Q: What does vdW-DF-cx give for Sn<sub>2</sub>Fe (space group Fmmm, no. 69)?
A: The electronic DOS in a window of about ±0.4 eV centered on the Fermi energy is 0.546 states/eV per atom and the maximum site-projected spin moment is 1.619 μB.
As measured, Sn2Fe (tetragonal, I4/mcm) has an ordered moment of 1.6 μB (for Fe, neutron diffraction).

Q: What does r²SCAN give for Ni5Pt6 (space group P2/m)?
A: The net magnetic moment μ is 0.6 μB/atom.

Q: What does r²SCAN give for NiSc<sub>3</sub>C<sub>4</sub> (space group Immm, no. 71)?
A: The colour parameter L* is 71, the redness (a*) is 2, the CIE 1976 b* coordinate is 7 and the colour coordinate C* (CIELAB) is 7.

Task: estimate the r2SCAN with HSE06 band edges result for interstitial O in BaGa2Ge2O8 (space group P21/c) (in the growth that favours it most).
Answer: formation energy with the Fermi level at midgap 2.64 eV

Q: What does r²SCAN give for GaLaCaO<sub>4</sub> (space group Pnma, no. 62)?
A: The frequency of the most intense IR-active phonon is 315 cm⁻¹, the infrared intensity I<sub>IR</sub> of the strongest IR-active phonon is 886 km/mol, the total IR intensity is 4966 km/mol and the largest ω<sub>LO</sub> among the polar modes is 709 cm⁻¹.

Q: What does r²SCAN give for Ni<sub>2</sub>ZrSi<sub>2</sub> (space group I4/mmm, no. 139) (+1.2% (001) biaxial strain)?
A: The a-axis lattice constant is 3.796 angstrom, the c is 9.528 angstrom, the calculated density is 6.406 g cm⁻³, the average nearest-neighbor distance is 2.389 angstrom, the shortest Zr nearest-neighbour distance is 2.925 angstrom and the largest Zr–ligand distance in the first coordination shell is 3.046 angstrom.
When unstrained Ni2ZrSi2 (I4/mmm) is measured, a = 3.75, c = 9.68 Å (diffraction).

Q: What does r2SCAN+rVV10 give for Sn(SO<sub>4</sub>)<sub>2</sub>·2H<sub>2</sub>O (space group P2<sub>1</sub>/c, no. 14)?
A: The electron effective mass perpendicular to the ab plane is 0.69 m_e, the electron effective mass m<sub>e</sub>* along the a direction is 0.90 m_e and the electron mass parallel to the b-axis is 1.1 m_e.

Q: What does HSE06 give for MoY<sub>3</sub>N<sub>5</sub> (space group Pnma, no. 62)?
A: The V/N is 15 A^3/atom.

Task: estimate the HSE06 + SOC result for Cd<sub>2</sub>CaP<sub>2</sub> (space group P-3m1, no. 164).
Answer: n<sub>i</sub> at 900 K 1.6e+15 cm⁻³

Q: What does r2SCAN+U give for Sr3LaTi2O8 (space group P1)?
A: The number of electrons in occupied 5d states per La atom is 1.2, the normalized first moment of the occupied La 5d projected density of states about the VBM is -5.22 eV, the number of electrons in occupied 4f states per La atom is 0.2, the normalized first moment of the occupied La 4f projected density of states about the VBM is -4.36 eV, the number of electrons in occupied 3d states per Ti atom is 2.1 and the normalized first moment of the occupied Ti 3d projected density of states about the VBM is -5.00 eV.

Q: What does r2SCAN+rVV10 give for C10H10FNO3S (space group P-1)?
A: The splitting of the top two valence bands is 0.00 eV.

Task: estimate the r2SCAN+rVV10 result for InCaP (space group Pnma, no. 62).
Answer: In–P nearest-neighbor distance 2.68 angstrom and Ca–P nearest-neighbor distance 2.91 angstrom

Q: What does HSE06 give for calcite-type ScBO<sub>3</sub>?
A: The calculated E<sub>g</sub> is 6.3 eV.

Task: estimate the r²SCAN result for Pt<sub>7</sub>Pd<sub>4</sub>Sb (space group C2/m, no. 12).
Answer: size of the spin moment per palladium atom with spin-orbit interaction included 0.00 μB and size of the spin moment per platinum atom with spin-orbit interaction included 0.00 μB

Task: estimate the r2SCAN+rVV10 result for CrP<sub>2</sub>N<sub>5</sub> (space group P-1, no. 2) (remark: the magnetic order is undecided).
Answer: maximum magnetic moment on an individual atom 3.05 μB, saturation magnetisation μ_0M_s 0.15 T and energy of the lowest non-ferromagnetic order relative to the ferromagnetic state -4 meV per magnetic atom

Q: What does r²SCAN give for the (110) surface of beta-MgMoO4 (space group C2/m) (ending in O over O and Mg, from the bulk band edges)?
A: The surface ionization potential (IP) is 7.3 eV.